First-principles data

1. MoGaO₄ (space group Cmmm, no. 65): PBEsol+DMFT largest lasting magnetic moment of any d shell in the paramagnetic regime 0.241 μB, max. instantaneous d moment 1.595 μB, quasiparticle mass enhancement 1.223
2. HfGa2-type TiAl₂, 600 K: r²SCAN cubic anharmonic force as a percentage of the harmonic force at classical thermal displacements 18, four-phonon percentage of the total scattering rate of heat-carrying phonons 16, percent of lattice heat conduction due to interband phonon tunneling 6
3. Gd₄GaSbS₉ (space group Aea2, no. 41): HSE06+D3 atomic volume 21.3 Å³ per atom [experiment: volume 22.16 Å³/atom (293 K, diffraction)]
4. TaVO₅ (space group P4/n, no. 85), 600 K: r²SCAN grain-interior phonon thermal conductivity parallel to a at 100 nm grain size 2.6 W/m·K, single-grain lattice thermal conductivity κl (b axis, 100 nm grain) 2.6 W/m·K, intragranular κ_lat along the c axis (grain size 100 nm) 2.2 W/m·K
5. MgCd₇Te₈ (space group F4̄3m, no. 216), missing Te atom, Wyckoff position 16e at (0.62, 0.62, 0.62): DD-RSH-CAM (remark: further charges may be stable) (+2/0) transition level above the valence band 1.20 eV, (+2/0) transition level below the conduction band 0.99 eV
6. RbTlSe (space group P3m1): HSE calculated energy gap 1.98 eV
7. I-42m Cu2HgSiTe4(001) on Pm-3m SrTiO3(100): r²SCAN+rVV10 work of interfacial separation 0.65 J/m², shortest nearest-neighbor distance across the interface 1.92 Å, interface dipole Δ 1.92 eV
8. Ca₂OTe (space group P4/nmm, no. 129): r²SCAN average frequency weighted by the Ca partial VDOS 191 cm⁻¹, average frequency weighted by the O partial VDOS 348 cm⁻¹, average frequency weighted by the Te partial VDOS 92 cm⁻¹
9. chalcopyrite lithium gallium telluride (space group I4̄2d, no. 122): G0W0 from r²SCAN, before the exciton calculated G₀W₀ quasiparticle gap (excitonic effects neglected) 2.98 eV
10. TlIn₂GaSe₄ (space group I222, no. 23): r²SCAN+rVV10 effective mass of electrons 0.41 m_0
11. Zn3InGaN4 (space group Pm): r²SCAN magnetic moment 0.00 μB/atom
12. SrCaMg₂Si₂ (space group P3̄m1, no. 164): r²SCAN magnitude of the Ca quadrupole coupling constant 0.112 MHz, highest Ca NQR frequency 0.024 MHz, magnesium electric field gradient (Vzz) 2.62 ×10²¹ V/m², η of the EFG at Mg 0.00, magnitude of the Mg quadrupole coupling constant 12.6 MHz, highest Mg NQR frequency 3.79 MHz
13. Ba2Ca2BiSbO (space group I4mm), at 300 K: r²SCAN+rVV10 frequency below which phonons contribute 50% of κL 38 cm⁻¹, frequency below which phonons contribute 90% of κL 149 cm⁻¹
14. LaIrH₆ (space group R3̄m, no. 166), Hf substitutional on La, on 1 of 4 sublattice sites: HSE (remark: doubtful) total magnetization of the cell 0.250 μB, maximum site-projected spin moment 0.124 μB
15. Sr2CeO4 (space group Pbam): r²SCAN C11 198 GPa, C12 66.6 GPa, C13 60.0 GPa, C22 128 GPa, C23 79.8 GPa, C33 211 GPa
16. Cd₂GeSiAs₄ (space group I4̄, no. 82): r²SCAN+rVV10 average Bader volume per Cd atom 22.6 Å3, average Bader volume per Ge atom 19.2 Å3, average Bader volume per Si atom 13.5 Å3, average Bader volume per As atom 29.1 Å3